First-principles data

We ran r²SCAN+U on tetragonal NiCr2O4 and found that its zz component of the Ni electric-field-gradient tensor in its principal axis system is 5.74 ×10²¹ V/m², its Ni quadrupolar asymmetry parameter η_Q is 0.76, its Ni quadrupolar coupling magnitude is 22.5 MHz, its highest ν_NQR(Ni) is 12.3 MHz, its zz component of the Cr electric-field-gradient tensor in its principal axis system is -1.61 ×10²¹ V/m² and its Cr quadrupolar asymmetry parameter η_Q is 0.31.

We ran Boltzmann equation in r²SCAN+rVV10 on 1T-SnSe2 (temperature: 300) and found that its isotropic average of the lattice thermal conductivity tensor at 300 K (Boltzmann transport, r2SCAN meta-GGA) is 6.98 W m-1 K-1, its lowest directional κ_L at 300 K (r2SCAN, phonon BTE) is 1.52 W m-1 K-1, its anisotropy factor κ_lat(max)/κ_lat(min) at T = 300 K from the BTE with the r2SCAN meta-GGA is 6.40, its mean relative spectral width of the phonon modes at 300 K from Boltzmann transport theory at the r²SCAN level is 1.54 % and its relative coherence contribution to the lattice thermal conductivity at 300 K (BTE, r2SCAN) is 1.07 %. Experimentally, it has a thermal conductivity of 0.9 W/(m K) (single crystal, along c, 300 K, laser flash).

When Cu2AuVSe4 [P-42c] is calculated with AMSET without the carriers' screening of phonons (r²SCAN's bands fitted to HSE06's, with spin-orbit coupling), the p-type carrier mobility at 600 K computed with AMSET is 67 cm2/V·s, the AMSET thermopower at 600 K for 10¹⁹ cm⁻³ hole doping is 415 uV/K, the AMSET hole mobility along the second-best axis at 600 K is 96 cm2/V·s, the hole POP scattering rate at 600 K (undoped crystal) is 33.2 per ps, the fraction of hole scattering due to polar phonons in the pure crystal at 600 K is 89 % and the AMSET electrical conductivity at 600 K for a hole concentration of 10¹⁹ cm⁻³ is 65 S/cm.

We ran HSE06+SOC on mobile electrons in SrS2O7 [P-1] and found that its Seebeck coefficient at 300 K and a carrier concentration of 1e+18 cm⁻³ is -432 uV/K, its Seebeck coefficient at 300 K and a carrier concentration of 1e+19 cm⁻³ is -239 uV/K and its Seebeck coefficient at 300 K and a carrier concentration of 1e+20 cm⁻³ is -83 uV/K.